Simulation summary

At the r²SCAN, quasi-harmonic to first order, at constant pressure, with the electrons' part, if any level, AlBeCoO₄ (P4₁22, #91) shows a heat capacity at constant pressure at 300 K by r2SCAN of 108.5 J/(mol K). According to PBEsol+DMFT, TiPt2 (I4/mmm) has an electronic heat capacity coefficient γ of 5.706 mJ/(mol K²). At the r2SCAN level, MgSc₂Y₆ (P4₂/mnm, #136) shows an energy above hull of 74 meV/atom, a cohesive energy of 3.78 eV/atom, a states at Fermi level of 0.97 per eV per atom, an unenhanced Sommerfeld coefficient of 20.61 mJ/(mol K²) and a density of 3.92 g/cm³. According to PBEsol+DMFT, Ge₂MoSi₂Ti (Amm2, #38) has an electronic heat capacity coefficient γ of 6.264 mJ/(mol K²). At the r2SCAN level, Ag₃Sc₄ (I4/mmm, #139) shows an energy above hull of 47 meV/atom, a cohesive energy of 3.72 eV/atom, a states at Fermi level of 0.58 per eV per atom, an unenhanced Sommerfeld coefficient of 9.59 mJ/(mol K²) and a density of 5.74 g/cm³. According to r²SCAN+U, bismuth nickelate (BiNiO₃) (R3, #146) has a vibrational entropy (50 K) of 9.0 J/(mol K), a vibrational entropy (100 K) of 30.0 J/(mol K), a vibrational entropy (200 K) of 74.5 J/(mol K), a vibrational entropy (298 K) of 112.5 J/(mol K), a vibrational entropy (600 K) of 190.5 J/(mol K) and a vibrational entropy (1000 K) of 252.0 J/(mol K). At the PBEsol+DMFT level, GeNbZr (P4/nmm, #129) shows an electronic heat capacity coefficient γ of 3.396 mJ/(mol K²). According to r2SCAN, hexagonal tantalum disilicide (TaSi2) has a specific heat at 300 K of 0.280 J/(g K) and an electrons part of heat capacity of 0.6 J/(mol K). According to r2SCAN, Bi₂CuPd₅ (Pmma, #51) has an energy above hull of 49 meV/atom, a cohesive energy of 3.80 eV/atom, a states at Fermi level of 0.49 per eV per atom, an unenhanced Sommerfeld coefficient of 9.20 mJ/(mol K²), a density of 12.33 g/cm³ and a formation energy with spin-orbit coupling of -0.125 eV/atom. At the PBEsol+DMFT level, Ti3Ni2Au3 (P-62m) shows an electronic heat capacity coefficient γ of 19.040 mJ/(mol K²). According to r2SCAN, Ca₃Ni₃Zn (Cmcm, #63) has an energy above hull of 5 meV/atom, a cohesive energy of 3.27 eV/atom, a states at Fermi level of 0.51 per eV per atom, an unenhanced Sommerfeld coefficient of 8.47 mJ/(mol K²) and a density of 4.36 g/cm³. At the r2SCAN level, Al₁₀Ru₂Yb (Cmcm, #63) shows an energy above hull of 0.0 meV/atom, a cohesive energy of 4.42 eV/atom, a states at Fermi level of 0.40 per eV per atom, an unenhanced Sommerfeld coefficient of 12.2 mJ/(mol K²), a density of 5.14 g/cm³ and a formation energy with spin-orbit coupling of -0.536 eV/atom. According to r2SCAN, AgAsNa₂ (Cmcm, #63) has an isochoric heat capacity (50 K) of 41.6 J/(mol K), an isochoric heat capacity (100 K) of 74.8 J/(mol K), an isochoric heat capacity (200 K) of 92.4 J/(mol K), an isochoric heat capacity (298 K) of 96.4 J/(mol K), an isochoric heat capacity (600 K) of 98.8 J/(mol K) and an isochoric heat capacity (1000 K) of 99.6 J/(mol K). At the r2SCAN level, Sc3Ge5 (Fdd2) shows an energy above hull of 61 meV/atom, a cohesive energy of 4.54 eV/atom, a states at Fermi level of 0.34 per eV per atom, an unenhanced Sommerfeld coefficient of 6.40 mJ/(mol K²) and a density of 5.53 g/cm³. At the r²SCAN+rVV10 level, Tl3U3VSe8 (R-3m) shows an energy above hull of 42 meV/atom, a cohesive energy of 4.60 eV/atom, a states at Fermi level of 0.24 per eV per atom, an unenhanced Sommerfeld coefficient of 8.5 mJ/(mol K²), a density of 7.47 g/cm³ and a formation energy with spin-orbit coupling of -1.125 eV/atom. At the r2SCAN level, PdAl2 with Fe on 3 of 7 Pd sites (remark: it fails the test of stability) shows a volume change on forming from the elements of 10.3 %, a heat of formation of -0.346 eV/atom and an energy above competing phases of 0.13 eV/atom. According to r2SCAN, GaNScY₂ (P4/mmm, #123) has an energy above hull of 38 meV/atom, a cohesive energy of 5.14 eV/atom, a states at Fermi level of 0.44 per eV per atom, an unenhanced Sommerfeld coefficient of 5.15 mJ/(mol K²) and a density of 5.15 g/cm³. At the r²SCAN+U level, Cl₆Cu₂MnNa (C2/c, #15) shows an energy above hull of 34 meV/atom, a states at Fermi level of 0.51 per eV per atom, an unenhanced Sommerfeld coefficient of 12.1 mJ/(mol K²) and a density of 3.12 g/cm³. According to r2SCAN, Mo4Ni2C (Fd-3m) has an energy above hull of 0.0 meV/atom, a cohesive energy of 5.73 eV/atom, a states at Fermi level of 0.66 per eV per atom, an unenhanced Sommerfeld coefficient of 10.92 mJ/(mol K²) and a density of 9.61 g/cm³. According to PBEsol+DMFT, L12 Co₃V has an electronic heat capacity coefficient γ of 11.436 mJ/(mol K²). At the PBEsol+DMFT level, CoIrSi₂Sr(100) (I-4m2, #119) (4.0-Å-thick slab) shows an electronic heat capacity coefficient γ of 17.365 mJ/(mol K²). At the r2SCAN level, marcasite-type iron diselenide (FeSe2) (Pnnm, #58) (at a pressure of 4 GPa) shows a lowest optical phonon at the zone centre (negative if imaginary) of 155.2 cm⁻¹, a mean linear thermal expansion coefficient at 300 K of 7.766 10⁻⁶/K, a mean Grüneisen parameter at 300 K of 1.449, a heat capacity at constant pressure at 300 K of 67.83 J/(mol K) and an entropy at 298.15 K of 74.64 J/(mol K). When FeSe2 (Pnnm) at ambient pressure is measured, the heat capacity is 72.9 J/(mol K) (298.15 K, quoted from a thermodynamic data assessment) and the standard entropy is 86.8 J/(mol K) (298.15 K). According to r2SCAN, Al₅HfIr₆ (Immm, #71) has an energy above hull of 40 meV/atom, a cohesive energy of 6.60 eV/atom, a states at Fermi level of 0.24 per eV per atom, an unenhanced Sommerfeld coefficient of 6.8 mJ/(mol K²), a density of 14.31 g/cm³ and a formation energy with spin-orbit coupling of -0.988 eV/atom. According to r²SCAN+U+rVV10, Br₆Cs₂MnTl (Fm-3m, #225) has an energy above hull of 35 meV/atom, a states at Fermi level of 0.16 per eV per atom, an unenhanced Sommerfeld coefficient of 3.8 mJ/(mol K²), a density of 4.86 g/cm³ and a formation energy with spin-orbit coupling of -1.422 eV/atom.